First-principles data

CaPd$_5$ [No. 191] by r2SCAN, for the best-conducting or the mean polarisation -> lowest plasmon energy (best-conducting or mean polarization) 7.70 eV
NiPd$_2$Be$_3$ [No. 164] by DFT (r2SCAN) -> ρ$_{calc}$ 7.98 g/cm^3, decomposition energy (negative if stable) 35 meV atom⁻¹, cohesive energy per atom 4.54 eV per atom, DOS(E$_F$) 0.49 per eV per atom
TiW$_2$NiB$_3$ [No. 36] by r2SCAN+rVV10 -> V/N 10.2 Å3/atom
Lu$_2$Se$_3$ [No. 12] by hybrid DFT (HSE06) -> computed smallest direct band-gap energy E$_g$,dir 1.86 eV
Ca$_2$H(BH$_4$)$_3$ [No. 1], gap: HSE06 by the Bethe-Salpeter equation (on r2SCAN's bands) -> lowest singlet exciton binding energy from the Bethe–Salpeter equation 1.882 eV, E(first bright exciton) − E(S$_1$) 0.000 meV, energy spacing from the lowest singlet exciton (S$_1$) to the first nondark one 0.000 meV, total oscillator strength per unit volume of the lowest-energy bright exciton 0.54 per nm³, lowest bright exciton oscillator strength for optimally polarised light 1.6 per nm³, singlet–triplet energy gap ΔE$_{ST}$ 523.9 meV
ordered Cd$_{0.5}$Zn$_{0.5}$S [No. 115], -2.4% equibiaxial strain in (001) by Stillinger-Weber (force field) -> wavenumber of the lowest-lying optical phonon at the Brillouin zone centre (negative if imaginary) 134.9 cm-1
Tm$_4$IrHg$_3$ [No. 123] by DFT (r2SCAN) -> ρ$_{calc}$ 13.40 g/cm^3, decomposition energy (negative if stable) 13 meV atom⁻¹, DOS(E$_F$) 0.51 per eV per atom
Ca$_3$BN$_3$ [No. 123], (001) biaxial strain, ε$_∥$ = -3.6%, ε$_⊥$ = 0 by DFT-PBEsol -> wavenumber of the lowest-lying optical phonon at the Brillouin zone centre (negative if imaginary) 101.7 cm-1
zavaritskite (BiOF) by hybrid DFT (HSE06) -> V/N 14.5 Å3/atom [expt.: volume 14.57 Å³/atom (diffraction)]
NaMg3AlS5 [Cm] by hybrid DFT (HSE06) -> computed energy band gap 3.18 eV
BiO$_2$ [No. 15] by DFT (r2SCAN) -> shear modulus of elasticity 46 GPa, elastic modulus 115 GPa
ZnMnWBr$_7$ [No. 5] by r2SCAN+U+rVV10 -> lowest energy among non-FM spin configurations, referenced to FM -152 meV per magnetic atom
AlBN$_2$ [No. 156] by PET-OMat-S (machine-learned potential) -> V/N 8.4 Å3/atom
Cu2CoSnS4 [Fmm2], +2% uniaxial strain along [010] by DFT (LDA) -> maximum atom-resolved spin moment 1.942 μ_B
B$_3$N$_2$Sb [No. 119] by DFT-PBEsol -> E$_f$ -0.04 eV per atom
NaHg$_2$ [No. 227], in the unit cell of NaAg$_2$ by DFT-PBEsol -> wavenumber of the lowest-lying optical phonon at the Brillouin zone centre (negative if imaginary) -34.94 cm-1
CdI$_2$, freestanding sheet by PET-OMat-S (machine-learned potential) -> wavenumber of the lowest-lying optical phonon at the Brillouin zone centre (negative if imaginary) 45.61 cm-1
HfSiC$_2$ [No. 156], uniaxial strain ∥ [1$\bar{1}$00]: +3% by DFT-PBEsol -> energy relative to the unstrained structure 6.815 meV atom⁻¹, uniaxial stress (+ tensile, − compressive) 5.749 GPa
TiFe [No. 99] by DFT (r2SCAN) (remark: the magnetic order is undecided) -> highest magnetic moment on any atom 2.51 μ_B, net magnetization 0.36 T, Fermi-level spin polarization magnitude 25 %, lowest energy among non-FM spin configurations, referenced to FM 0.0 meV per magnetic atom
YNi2B2C [I4/mmm], (100) surface, 5.3 Å film by DFT-PBE -> surface energy σ 2.14 J/m2
K$_2$CdSn [No. 63] by DFT (r2SCAN) -> ρ$_{calc}$ 3.39 g/cm^3, decomposition energy (negative if stable) -52 meV atom⁻¹, cohesive energy per atom 1.80 eV per atom
ordered Hf$_{0.75}$Zr$_{0.25}$O$_2$ [No. 115], tantalum-for-hafnium substitution (site 1 of 2), with 16.7% tantalum by DFT-PBEsol -> net spin magnetization integrated over the cell 0.960 μ_B, maximum atom-resolved spin moment 0.637 μ_B
Sc$_2$WO$_6$ [No. 162] by DFT (r2SCAN) -> E$_f$ -3.10 eV per atom
Ti$_3$Mn$_3$H [No. 227] by DFT (r2SCAN) -> ρ$_{calc}$ 5.63 g/cm^3, cohesive energy per atom 3.90 eV per atom, DOS(E$_F$) 0.80 per eV per atom
double perovskite Sr$_2$ScTaO$_6$ [No. 14] by DFT-PBEsol -> computed smallest direct band-gap energy E$_g$,dir 3.56 eV
TaMo3 [P4/mmm] by DFT (r2SCAN) -> phonon-limited in-plane resistivity ρ$_{ab}$ at 300 K 4.577 uOhm cm, phonon contribution to the c-axis resistivity at 300 K 4.527 uOhm cm, EPC constant λ 0.249, average distance an electron travels between collisions at 300 K 18.95 nm
ordered In$_{0.5}$Al$_{0.5}$P [No. 8] by DFT-PBEsol -> E$_f$ -0.37 eV per atom
Ba$_3$Ga$_5$Si [No. 187] by DFT (r2SCAN) -> ρ$_{calc}$ 5.16 g/cm^3, cohesive energy per atom 3.34 eV per atom, DOS(E$_F$) 0.55 per eV per atom
SrMg$_4$SiSb$_2$ [No. 166] by hybrid DFT (HSE06) -> computed smallest direct band-gap energy E$_g$,dir 1.72 eV
RbCoF$_4$ [No. 123] by DFT (r2SCAN) -> ρ$_{calc}$ 3.90 g/cm^3, decomposition energy (negative if stable) 25 meV atom⁻¹, cohesive energy per atom 4.02 eV per atom
LiSn$_3$ [No. 139] by DFT (r2SCAN) -> E$_f$ -0.04 eV per atom
Fe$_2$B [No. 140], neutral boron monovacancy, 24-atom supercell, B-rich conditions by DFT-PBEsol -> defect formation enthalpy ΔH$_f$ 1.92 eV